Computed values

According to r2SCAN, Ga2Ni4Ti3 (P-3m1, trigonal) has a ΔE_hull of 35 meV atom⁻¹, a cohesive energy of 4.76 eV atom⁻¹, a total DOS at the Fermi energy of 0.71 per eV per atom, a bare electronic specific heat coefficient γ of 15.03 mJ/(mol K²) and a mass density of 7.44 g/cc.
According to r2SCAN, Sn2MnZr3Hf3 (P-62m, hexagonal) has a ΔE_hull of 19 meV atom⁻¹, a cohesive energy of 5.48 eV atom⁻¹, a total DOS at the Fermi energy of 0.67 per eV per atom, a bare electronic specific heat coefficient γ of 14.22 mJ/(mol K²), a mass density of 9.39 g/cc and a formation energy E_f calculated with spin–orbit coupling (SOC) of -0.381 eV atom⁻¹.
At the r²SCAN+rVV10 level, EuTl2Cl8 (P2/c, monoclinic) shows a ΔE_hull of 68 meV atom⁻¹, a cohesive energy of 3.05 eV atom⁻¹, a total DOS at the Fermi energy of 0.40 per eV per atom, a bare electronic specific heat coefficient γ of 10.4 mJ/(mol K²), a mass density of 4.72 g/cc and a formation energy E_f calculated with spin–orbit coupling (SOC) of -1.435 eV atom⁻¹.
According to r2SCAN, V2TiC3 (C2/m, monoclinic) has a ΔE_hull of 44 meV atom⁻¹, a cohesive energy of 6.83 eV atom⁻¹, a total DOS at the Fermi energy of 0.46 per eV per atom, a bare electronic specific heat coefficient γ of 6.48 mJ/(mol K²) and a mass density of 5.55 g/cc.
According to r2SCAN, SnZrLa (P4/nmm, tetragonal) has a ΔE_hull of 19 meV atom⁻¹, a cohesive energy of 4.96 eV atom⁻¹, a total DOS at the Fermi energy of 0.54 per eV per atom, a bare electronic specific heat coefficient γ of 3.84 mJ/(mol K²), a mass density of 6.57 g/cc and a formation energy E_f calculated with spin–orbit coupling (SOC) of -0.668 eV atom⁻¹.
According to r2SCAN, GaNi8As2 (C2/m, monoclinic) has a ΔE_hull of 51 meV atom⁻¹, a cohesive energy of 4.36 eV atom⁻¹, a total DOS at the Fermi energy of 0.68 per eV per atom, a bare electronic specific heat coefficient γ of 17.6 mJ/(mol K²) and a mass density of 8.98 g/cc.
According to r2SCAN, ZnAuSr (C2/m, monoclinic) has a ΔE_hull of 33 meV atom⁻¹, a cohesive energy of 2.81 eV atom⁻¹, a total DOS at the Fermi energy of 0.50 per eV per atom, a bare electronic specific heat coefficient γ of 3.54 mJ/(mol K²), a mass density of 8.10 g/cc and a formation energy E_f calculated with spin–orbit coupling (SOC) of -0.593 eV atom⁻¹.
According to r2SCAN, Ga5Ta6 (P63/mmc, hexagonal) has a ΔE_hull of 82 meV atom⁻¹, a cohesive energy of 5.89 eV atom⁻¹, a total DOS at the Fermi energy of 0.46 per eV per atom, a bare electronic specific heat coefficient γ of 11.9 mJ/(mol K²), a mass density of 12.81 g/cc and a formation energy E_f calculated with spin–orbit coupling (SOC) of -0.265 eV atom⁻¹.
According to r2SCAN, tungsten diphosphide (WP2) (Cmc21, orthorhombic) has a ΔE_hull of 15 meV atom⁻¹, a cohesive energy of 5.32 eV atom⁻¹, a total DOS at the Fermi energy of 0.18 per eV per atom, a bare electronic specific heat coefficient γ of 1.23 mJ/(mol K²), a mass density of 9.20 g/cc and a formation energy E_f calculated with spin–orbit coupling (SOC) of -0.382 eV atom⁻¹. In experiments on it, the Sommerfeld coefficient is 1.5 mJ/(mol K²) (at low temperatures, by heat capacity, on single crystals) and the density is 9.17 g/cm³ (MoP2 type).
According to r²SCAN+rVV10, FrCl8 (C2/m, monoclinic) has a ΔE_hull of 74 meV atom⁻¹, a total DOS at the Fermi energy of 0.11 per eV per atom, a bare electronic specific heat coefficient γ of 2.34 mJ/(mol K²), a mass density of 3.20 g/cc and a formation energy E_f calculated with spin–orbit coupling (SOC) of -0.628 eV atom⁻¹.
According to r2SCAN, Fe14MnGe (Cmmm, orthorhombic) has a ΔE_hull of 37 meV atom⁻¹, a cohesive energy of 4.53 eV atom⁻¹, a total DOS at the Fermi energy of 0.64 per eV per atom, a bare electronic specific heat coefficient γ of 24.2 mJ/(mol K²) and a mass density of 7.92 g/cc.
At the r²SCAN+U level, Mn9Ca2O13 (P-1, triclinic) shows a ΔE_hull of 40 meV atom⁻¹, a total DOS at the Fermi energy of 0.11 per eV per atom, a bare electronic specific heat coefficient γ of 6.5 mJ/(mol K²) and a mass density of 4.84 g/cc.
According to r²SCAN+U+rVV10, MnSrLiBr6 (P312, trigonal) has a ΔE_hull of 95 meV atom⁻¹, a total DOS at the Fermi energy of 0.63 per eV per atom, a bare electronic specific heat coefficient γ of 13.32 mJ/(mol K²) and a mass density of 4.03 g/cc.
According to r2SCAN, Ni9Ga2Sb (P4/mmm) has a ΔE_hull of 4 meV atom⁻¹, a cohesive energy of 4.40 eV atom⁻¹, a total DOS at the Fermi energy of 0.46 per eV per atom, a bare electronic specific heat coefficient γ of 13.1 mJ/(mol K²), a mass density of 9.45 g/cc and a formation energy E_f calculated with spin–orbit coupling (SOC) of -0.223 eV atom⁻¹.
At the r2SCAN level, Rh4YCaGe4 (P4/mmm, tetragonal) shows a ΔE_hull of 3 meV atom⁻¹, a cohesive energy of 5.26 eV atom⁻¹, a total DOS at the Fermi energy of 0.40 per eV per atom, a bare electronic specific heat coefficient γ of 9.5 mJ/(mol K²) and a mass density of 7.83 g/cc.
At the r²SCAN+rVV10 level, VIrTe4 (Cm, monoclinic) shows a ΔE_hull of 64 meV atom⁻¹, a cohesive energy of 4.14 eV atom⁻¹, a total DOS at the Fermi energy of 0.49 per eV per atom, a bare electronic specific heat coefficient γ of 6.90 mJ/(mol K²), a mass density of 8.26 g/cc and a formation energy E_f calculated with spin–orbit coupling (SOC) of -0.372 eV atom⁻¹.
At the r2SCAN level, CuPt2Fe (R-3m, rhombohedral) shows a ΔE_hull of 125 meV atom⁻¹, a cohesive energy of 5.18 eV atom⁻¹, a total DOS at the Fermi energy of 0.56 per eV per atom, a bare electronic specific heat coefficient γ of 5.32 mJ/(mol K²), a mass density of 15.32 g/cc and a formation energy E_f calculated with spin–orbit coupling (SOC) of -0.190 eV atom⁻¹. Experiment gives CuPt2Fe (tulameenite, P4/mmm) a density of 15.6 g/cm³ (calculated from lattice constants, X-ray cell).
At the r2SCAN level, Pd4Si (Fdd2, orthorhombic) shows a ΔE_hull of 83 meV atom⁻¹, a cohesive energy of 4.62 eV atom⁻¹, a total DOS at the Fermi energy of 0.45 per eV per atom, a bare electronic specific heat coefficient γ of 5.35 mJ/(mol K²) and a mass density of 9.90 g/cc. As measured, Pd4Si (amorphous) has a Sommerfeld coefficient of 1.55 ×10⁻⁴ k_B/K per atom (specific heat) and a density of 10.3 g/cm³ (298 K).
According to r2SCAN, AlGa3Ti5 (P63/mcm, hexagonal) has a ΔE_hull of 43 meV atom⁻¹, a cohesive energy of 4.41 eV atom⁻¹, a total DOS at the Fermi energy of 0.62 per eV per atom, a bare electronic specific heat coefficient γ of 13.14 mJ/(mol K²) and a mass density of 5.51 g/cc.
At the r2SCAN level, Ga2CuIr2Ti2Mg (P-4m2, tetragonal) shows a ΔE_hull of 98 meV atom⁻¹, a cohesive energy of 4.95 eV atom⁻¹, a total DOS at the Fermi energy of 0.56 per eV per atom, a bare electronic specific heat coefficient γ of 10.56 mJ/(mol K²), a mass density of 10.15 g/cc and a formation energy E_f calculated with spin–orbit coupling (SOC) of -0.577 eV atom⁻¹.
According to r2SCAN, Pd2PtCu3 (Cmmm) has a ΔE_hull of 16 meV atom⁻¹, a cohesive energy of 4.39 eV atom⁻¹, a total DOS at the Fermi energy of 0.55 per eV per atom, a bare electronic specific heat coefficient γ of 7.80 mJ/(mol K²), a mass density of 12.44 g/cc and a formation energy E_f calculated with spin–orbit coupling (SOC) of -0.123 eV atom⁻¹.
At the r2SCAN level, CoIrZn6 (Pmm2) shows a ΔE_hull of 66 meV atom⁻¹, a cohesive energy of 2.71 eV atom⁻¹, a total DOS at the Fermi energy of 0.36 per eV per atom, a bare electronic specific heat coefficient γ of 6.88 mJ/(mol K²), a mass density of 10.11 g/cc and a formation energy E_f calculated with spin–orbit coupling (SOC) of -0.119 eV atom⁻¹.
According to r2SCAN, Pt3MgB (C2, monoclinic) has a ΔE_hull of 29 meV atom⁻¹, a cohesive energy of 5.59 eV atom⁻¹, a total DOS at the Fermi energy of 0.27 per eV per atom, a bare electronic specific heat coefficient γ of 3.15 mJ/(mol K²), a mass density of 14.67 g/cc and a formation energy E_f calculated with spin–orbit coupling (SOC) of -0.566 eV atom⁻¹.
At the r2SCAN level, InCsGe (P4/nmm, tetragonal) shows a ΔE_hull of 37 meV atom⁻¹, a cohesive energy of 2.56 eV atom⁻¹, a total DOS at the Fermi energy of 0.18 per eV per atom, a bare electronic specific heat coefficient γ of 1.29 mJ/(mol K²) and a mass density of 5.27 g/cc.